[DFT-r2SCAN] MgAu2Ga2 [P63/mmc]: mean atomic volume = 19.6 A^3/atom
[DFT-r2SCAN] lutetium thorium sulfide Lu2ThS3 [No. 164]: mean atomic volume = 20.7 A^3/atom
[DFT-PBEsol] hexagonal tungsten monocarbide [No. 187], uniaxial strain ε = -3% along [11-20]: mean atomic volume = 10.1 A^3/atom [expt.: unstrained WC (P-6m2): volume 10.38 Å³/atom (300 K, diffraction)]
[DFT-r2SCAN] intermetallic ZrRuAl2 [No. 216]: mean atomic volume = 15.9 A^3/atom
[DFT-r2SCAN] Y3Mg3Co [Fd-3m]: mean atomic volume = 25.4 A^3/atom
[DFT-HSE06] Li2TlAsS4 [No. 121], +1% isotropic strain within the (100) plane: mean atomic volume = 23.0 A^3/atom
[DFT-r2SCAN] gold zinc silicide Au5ZnSi [No. 123]: mean atomic volume = 17.1 A^3/atom
[HSE12s] yttrium zirconium lead antimonide Y2Zr2PbSb [No. 74]: mean atomic volume = 26.1 A^3/atom
[DFT-r2SCAN] Mg2TiTa2N6 [C2/m]: mean atomic volume = 11.2 A^3/atom
[DFT-r2SCAN] nickel cobalt selenide NiCoSe4 [No. 10]: mean atomic volume = 18.0 A^3/atom
[r2SCAN+rVV10] CsK3Cu2As2 [Pm]: mean atomic volume = 28.8 A^3/atom
[PET-MAD-S 1.6 (machine-learned potential)] CuPN2 [I-42d], +2.4% biaxial strain in the (001) plane: mean atomic volume = 9.8 A^3/atom
[DFT-r2SCAN] intermetallic Ce7Ir3 [No. 186]: mean atomic volume = 26.7 A^3/atom
[DFT-HSE06] NaLuI4 [P2/c]: mean atomic volume = 43.1 A^3/atom
[GFN1-xTB (tight binding)] SnSi2 [P2/m]: mean atomic volume = 25.0 A^3/atom
[HSEsol] TaGe2 [P6222]: mean atomic volume = 15.6 A^3/atom [expt.: volume 15.79 Å³/atom (diffraction)]